Simulation summary

[r²SCAN] CaPt2Zn9 (I41/amd, #141): spectral extent of optical hyperbolicity = 0.00 eV, absorptive part ε_2 of the interband dielectric function averaged from 800 to 2500 nm = 57
[r²SCAN] HfIrCuSn (F-43m, #216): 5s orbital population per Sn atom (occupied states) = 1.3, centre of gravity of the occupied Sn 5s states with respect to the top of the valence band = -8.99 eV, 5p orbital population per Sn atom (occupied states) = 3.1, centre of gravity of the occupied Sn 5p states with respect to the top of the valence band = -4.28 eV
[r²SCAN] TcRh (Pmma, #51): net magnetization = 0.0 μB per atom
[HSE06+D3] Na2H16SO12 (P-1, #2): average volume per atom = 8 Å3/atom; vs measured: volume = 8.45 Å³/atom (293 K, diffraction)